DFT results

According to PET-OMAD-S (machine-learned potential), GeSi5 (space group P2/m) has a lowest zone-centre optic mode frequency (negative when imaginary) of 83.79 cm-1, an average linear thermal expansion coefficient at 300 K of 2.085 ×10⁻⁶ K⁻¹, an average Grüneisen parameter at 300 K of 0.315, a C_p at 300 K of 123.66 J/(mol K) and a S at 298.15 K of 135.18 J/(mol K).
According to PET-OMAD-S (machine-learned potential), trigonal CaAl2C2 (space group P-3m1) has a lowest zone-centre optic mode frequency (negative when imaginary) of 198.0 cm-1, an average linear thermal expansion coefficient at 300 K of 7.873 ×10⁻⁶ K⁻¹, a linear thermal expansion coefficient perpendicular to the c axis at 300 K of 5.330 ×10⁻⁶ K⁻¹, a c-axis coefficient of thermal expansion (CTE) at 300 K of 12.96 ×10⁻⁶ K⁻¹, an average Grüneisen parameter at 300 K of 1.233 and a C_p at 300 K of 92.50 J/(mol K).
According to r2SCAN meta-GGA, cubic FeCoAl2 (space group Fm-3m) (P = 5 GPa) has a lowest zone-centre optic mode frequency (negative when imaginary) of 270.2 cm-1, an average linear thermal expansion coefficient at 300 K of 7.196 ×10⁻⁶ K⁻¹, an average Grüneisen parameter at 300 K of 1.482, a C_p at 300 K of 86.08 J/(mol K) and a S at 298.15 K of 78.92 J/(mol K).
At the DFT (PBEsol) level, rhombohedral TaNb2N3 (space group R32) shows a lowest zone-centre optic mode frequency (negative when imaginary) of 246.9 cm-1, a C_p at 300 K of 110.10 J/(mol K) and a S at 298.15 K of 89.82 J/(mol K).
At the PET-OMAD-S (machine-learned potential) level, PtAg3 (space group P4/mmm) shows a lowest zone-centre optic mode frequency (negative when imaginary) of 75.20 cm-1, an average linear thermal expansion coefficient at 300 K of 13.27 ×10⁻⁶ K⁻¹, an average Grüneisen parameter at 300 K of 2.252, a C_p at 300 K of 99.40 J/(mol K) and a S at 298.15 K of 161.16 J/(mol K).
At the PET-OMAD-S (machine-learned potential) level, cubic Sr2Ir (space group Fm-3m) shows a lowest zone-centre optic mode frequency (negative when imaginary) of 104.7 cm-1, an average linear thermal expansion coefficient at 300 K of 16.02 ×10⁻⁶ K⁻¹, an average Grüneisen parameter at 300 K of 1.544, a C_p at 300 K of 75.09 J/(mol K) and a S at 298.15 K of 141.96 J/(mol K).
At the DFT (PBEsol) level, tetragonal HfTaC2 (space group P4/mmm) shows a lowest zone-centre optic mode frequency (negative when imaginary) of 162.2 cm-1, an average linear thermal expansion coefficient at 300 K of 5.380 ×10⁻⁶ K⁻¹, a linear thermal expansion coefficient perpendicular to the c axis at 300 K of 5.467 ×10⁻⁶ K⁻¹, a c-axis coefficient of thermal expansion (CTE) at 300 K of 5.206 ×10⁻⁶ K⁻¹, an average Grüneisen parameter at 300 K of 1.805 and a C_p at 300 K of 75.20 J/(mol K). In experiments on HfTaC2 (alloy, Fm-3m), the linear thermal expansion coefficient is 7.41 10⁻⁶/K (95.7% dense, 298 to 2273 K).
According to r2SCAN meta-GGA, Cu2HgSnTe4 (space group I-42m) has a lowest zone-centre optic mode frequency (negative when imaginary) of 35.34 cm-1, an average linear thermal expansion coefficient at 300 K of 9.812 ×10⁻⁶ K⁻¹, an average Grüneisen parameter at 300 K of 1.080, a C_p at 300 K of 196.00 J/(mol K) and a S at 298.15 K of 362.64 J/(mol K).